According to DFT-r2SCAN, Gd2CaK7B15O30 (space group R32) has a volume of 14.1 Å³/atom. Measurements on it find a volume of 13.95 Å³/atom (296 K, diffraction). According to PBEsol+SOC, AuFePd2 (space group P4/mmm) has a computed band gap of 0.00 eV. According to r²SCAN+rVV10, Ag3Na2RbSb2 (space group R-3m) has a bulk over shear modulus of 1.62, a longitudinal sound speed of 3.10 km/s, a transverse sound speed of 1.80 km/s, a mean sound speed of 2.00 km/s, a Debye temperature of 198 K and a minimum lattice thermal conductivity of 0.41 W/(m K). At the optPBE-vdW level, In6NP4As (space group P3m1) (at 2 GPa) shows a lowest optical phonon at the zone centre (negative if imaginary) of 29.86 cm⁻¹. At the DFT-r2SCAN level, PdHfSc2 (space group P4/mmm) (remark: metallic, and in good metals electrons carry most of the heat) shows an electronic thermal conductivity by Wiedemann Franz at 300 K of 12 W/(m K), a bulk over shear modulus of 2.35, a longitudinal sound speed of 4.37 km/s, a transverse sound speed of 2.27 km/s, a mean sound speed of 2.55 km/s, a Debye temperature of 277 K and a minimum lattice thermal conductivity of 0.66 W/(m K). According to DFT-HSE06, Y4S3O4 (space group Amm2) has a formation energy of -3.09 eV/atom. At the DFT-r2SCAN level, Ga4InAg3Ca2 (space group P-4m2) shows a permittivity at 633 nm (ε1) of -9.4 and a permittivity at 633 nm (ε2) of 10. At the DFT-r2SCAN level, V2MoSe4Te2 (space group P3m1) (on the lattice of Ta2MoSe4Te2) shows a density of states within about 0.2 eV of the Fermi level of 0.253 states/eV per atom, a spin polarisation near the Fermi level of 44.30 % and a largest spin moment on one atom of 1.245 μB. At the DFT-r2SCAN level, rocksalt terbium monoselenide shows an absorption of a small sphere in water (400 to 700 nm) of 56 μm²/μm³ and an absorption of a small sphere in water (700 to 1350 nm) of 3.5 μm²/μm³. At the DFT-r2SCAN level, W3Al (space group Cmcm) shows a colour CIELAB (L*) of 79, a colour CIELAB (a*) of 0.00, a colour CIELAB (b*) of 2 and a colour CIELAB (C*) of 2. According to r²SCAN+rVV10, Ag2Pb5Cl12 (space group C2/m) has an energy above hull of 60 meV/atom, a cohesive energy of 3.22 eV/atom, a density of 5.25 g/cm³ and a formation energy with spin-orbit coupling of -1.153 eV/atom. According to DFT-r2SCAN, Rh6SrSbAs3 (space group P-6m2) has a states at Fermi level with spin-orbit coupling of 0.53 per eV per atom. According to DFT-PBEsol, Al5AsSb4 (space group R3m) has a bulk modulus of 56 GPa. At the HSE06+D3 level, Sb2OTe2 (space group P4/nmm) shows a net magnetic moment of 0.00 μB/atom. According to DFT-r2SCAN, ZnPd5Mg6 (space group Immm) has a mean Bader basin volume (Mg) of 5.6 Å³, a mean Bader basin volume (Pd) of 27.0 Å³ and a mean Bader basin volume (Zn) of 22.4 Å³. According to DFT-r2SCAN, PdRhSc2 (space group Fm-3m) has a mean Bader charge (Sc) of 1.59 e, a mean Bader charge (Rh) of -1.72 e and a mean Bader charge (Pd) of -1.45 e. According to DFT-HSE06, TlUF6 (space group R-3) has a largest spin moment on one atom of 1.076 μB. According to DFT-r2SCAN, Mg2Hg3Se3Te2 (space group R3m) (+3% biaxial strain in the (0001) plane) has a lowest optical phonon at the zone centre (negative if imaginary) of 16.53 cm⁻¹. According to DFT-r2SCAN, rhombohedral holmium oxyfluoride has a distance to the next valence band of 0.40 eV. According to r²SCAN with HSE06 band edges, interstitial H in Ba2ZnF6 (space group I4/mmm) (in the growth that favours it most) has a formation energy with Fermi level in mid gap of 1.11 eV. At the DFT-r2SCAN level, Ba2Y3Si2O8F5 (space group Pba2) (at 600 K) shows a cubic forces at classical thermal displacements percent of harmonic of 21, a four phonon percent of heat carrying phonons scattering of 18 and a tunnelling percent of conductivity of 56. According to r²SCAN + spin-orbit coupling, holes in NaPrTiO4 (space group P4/nmm) has a Seebeck coefficient at 300 K (doping 1e+18 per cm³) of 764 μV/K, a Seebeck coefficient at 300 K (doping 1e+19 per cm³) of 566 μV/K, a Seebeck coefficient at 300 K (doping 1e+20 per cm³) of 369 μV/K and a Seebeck coefficient at 300 K (doping 1e+21 per cm³) of 178 μV/K. At the r²SCAN+SOC level, the (100) face of Cu5Ru (space group C2/m) (15.4 Å film) (remark: doubtful: it includes the strain energy of another functional's geometry) shows a surface energy of 1.81 J/m2. According to revPBE, skutterudite Ru4PrP12 has a volume of 15.8 Å³/atom.